[r²SCAN+rVV10] C15H16F3NO4 in P-1: number of electrons in occupied 2p states per C atom = 2.6, occupied C 2p band center relative to the valence band maximum = -5.40 eV, number of electrons in occupied 1s states per H atom = 0.7, occupied H 1s band center relative to the valence band maximum = -5.66 eV, number of electrons in occupied 2p states per O atom = 4.5, occupied O 2p band center relative to the valence band maximum = -4.09 eV
[r2SCAN meta-GGA] hexagonal CaMgPH in P63mc, No. 186: computed smallest valence-to-conduction band gap at the same k-point = 2.741 eV
[r2SCAN meta-GGA] triclinic Lu4Hf3O12 in P-1, No. 2: bulk-to-shear modulus ratio = 2.22, longitudinal speed of sound = 5.46 km/s, transverse wave speed cT = 2.90 km/s, mean sound velocity vm = 3.24 km/s, T_Debye = 414 K, theoretical minimum κL = 1.2 W/m-K
[r2SCAN meta-GGA] tetragonal Ag2CdSiS4 in I-42m, No. 121: electronic contribution to the dielectric constant = 5.86, ε0 − ε∞ = 3.07, RI = 2.42, birefringence Δn = 0.034, optical reflectivity at photon energies below Eg = 0.173, electronic polarizability αe = 26.3 Å³ per formula unit
[sX-LDA] orthorhombic CsAuSeS in Pmc21, No. 26, m/n superlattice, m = 2, n = 2: computed band gap Eg = 1.54 eV
[r²SCAN+rVV10] rhombohedral K2CdSnCl6 in R3, No. 146: effective hole mass parallel to the ab plane = 1.1 mₑ, c-axis hole mass mh,c = 1.0 mₑ
[PBE0] PbVO3Cl in Pnma: computed minimum direct band gap = 4.29 eV [measured: band gap 2.25 eV (powder, diffuse reflectance)]
[r²SCAN+U] Cu3AuO2 in R-3m: B0 = 116 GPa
[r²SCAN+U] monoclinic Ni(BF4)F in C2/c, No. 15: elastic modulus c44 = 12.7 GPa, elastic modulus c55 = 48.6 GPa, elastic modulus c66 = 15.6 GPa, elastic modulus c15 = 24.2 GPa, elastic modulus c25 = -6.7 GPa, elastic modulus c35 = -16.2 GPa
[DFT-LDA] rhombohedral ordered Sn0.5Ge0.25Si0.25 in R3m, No. 160, biaxially strained by -3% in the (0001) plane: computed band gap Eg = 0.00 eV
[r2SCAN meta-GGA] monoclinic Ca2RhTiO6 in P21/c, No. 14, at 600 kelvin: median mean free path of heat-carrying phonons = 17 nm, median group velocity of heat-carrying phonons = 4.0 km/s, median relaxation time τ of the heat carriers = 3.1 ps
[r2SCAN meta-GGA] rhombohedral CaGeF6 in R-3, No. 148: convex hull distance ΔE_hull = 0.0 meV per atom, cohesion energy = 4.71 eV atom⁻¹, ρ = 3.28 g/cm³